Calculations on YVO3 (Imma) with HSE06 hybrid DFT yield a size of the largest magnetic moment inside any vanadium atomic sphere of 1.50 μB. Experimentally, YVO3 (low-temperature perovskite phase (below 75 K), Pnma) has an ordered moment of 1.72 μB (single crystal, for V, neutron diffraction magnetic refinement).
Calculations on SrCaZnSbP (Cmc21) with HSE06 with spin–orbit coupling yield an intrinsic Seebeck coefficient at room temperature of 454 μV K⁻¹, an intrinsic Seebeck coefficient at 600 K of 237 μV K⁻¹ and an intrinsic Seebeck coefficient at 900 K of 162 μV K⁻¹.